DFT results

Task: estimate the HSE result for BiNbF₁₀ (P1̄, no. 2).
Answer: calculated VBM–CBM gap 4.94 eV

Task: estimate the GGA-PBEsol result for CsCl-type VRu.
Answer: calculated VBM–CBM gap 0.00 eV
In the lab, VRu (Pm-3m) shows a band gap of 0 eV (CsCl type, a metal, no gap).

Task: estimate the HSE12s result for Cu₂HgGeS₃Se (Cm, no. 8).
Answer: calculated VBM–CBM gap 1.16 eV

Task: estimate the HSE result for C6H12N2O4Pd (P-1).
Answer: calculated VBM–CBM gap 4.86 eV

Q: What does HSE give for Na3BS3 (C2/c)?
A: The calculated VBM–CBM gap is 3.64 eV.

Q: What does GW (G0W0@r2SCAN) give for MnSb2O6 (P-31m)?
A: The calculated VBM–CBM gap is 3.26 eV.
Measurements on MnSb2O6 (P321) find a band gap of 1.78 eV (nanostructure, photoacoustic spectroscopy).

Q: What does HSE give for Mg₅TiO₄(BO₃)₂ (Pmc2₁, no. 26)?
A: The calculated VBM–CBM gap is 2.08 eV.

Task: estimate the TPSSh result for zircon-type ZrSiO₄ (+2% (110) biaxial strain).
Answer: calculated VBM–CBM gap 5.70 eV
Experimentally, unstrained ZrSiO4 (body-centred tetragonal, I41/amd) has a band gap of 6.5 eV (approximate).

Task: estimate the rVV10 result for HfSn₂S₆ (P3̄m1, no. 164) (with the lattice vectors of HfSn₂Se₆).
Answer: calculated VBM–CBM gap 0.95 eV

Q: What does vdW-DF-C09 give for hcp gold (P6₃/mmc, no. 194)?
A: The calculated VBM–CBM gap is 0.00 eV.
As measured, Au (Fm-3m) has a band gap of 0 eV (a metal, no gap).

Q: What does r²SCAN give for Mg₅P₈ (C2/m, no. 12)?
A: The calculated VBM–CBM gap is 0.85 eV.

Task: estimate the HSE result for the (100) face of LaIr₂B₂C (I4/mmm, no. 139) (thickness t = 7.7 Å).
Answer: calculated VBM–CBM gap 0.00 eV

Q: What does DD-r2SCANH with spin-orbit coupling give for orthorhombic lithium thioindate?
A: The calculated VBM–CBM gap is 4.05 eV.
Measurements on it find a band gap of 3.57 eV (298 K).

Task: estimate the HSE result for δ-Pd₂Al₃ (P3̄m1, no. 164) (+2% (112̄0) biaxial strain).
Answer: calculated VBM–CBM gap 0.00 eV

Task: estimate the LDA result for CrTa₄NbSi₆ (P2/m, no. 10).
Answer: calculated VBM–CBM gap 0.00 eV

Task: estimate the r²SCAN result for Ag₂SiS₃ (Cmc2₁, no. 36).
Answer: calculated VBM–CBM gap 1.69 eV

Q: What does r2SCAN+rVV10 give for CsSrTmBr₆ (P312, no. 149) (remark: 4f levels left out)?
A: The calculated VBM–CBM gap is 5.36 eV.

Q: What does HSE give for α-PbO2-type SnO2 (Pbcn) (+3.6% shear strain between [010] and [100])?
A: The calculated VBM–CBM gap is 3.11 eV.
As measured, SnO2 (Pbcn) has a band gap of 3.74 eV (film, optical transmission).

Q: What does HISS+SOC give for SrLaNaSSe2 (Cmcm) (on the lattice of SrLaAgSSe2)?
A: The calculated VBM–CBM gap is 2.63 eV.

Task: estimate the HSE result for C17H17ClIN3O (Cc).
Answer: calculated VBM–CBM gap 3.61 eV

Task: estimate the HSE result for LaMnSbO₆ (P312, no. 149).
Answer: calculated VBM–CBM gap 4.34 eV

Q: What does HSE give for graftonite-type manganous phosphate (P2₁/c, no. 14)?
A: The calculated VBM–CBM gap is 4.28 eV.

Q: What does HSE give for Mg₂(BO₃)F (Pnma, no. 62)?
A: The calculated VBM–CBM gap is 6.54 eV.

Q: What does r²SCAN give for Ti6IrCu (Fm-3m) (no spin)?
A: The calculated VBM–CBM gap is 0.00 eV.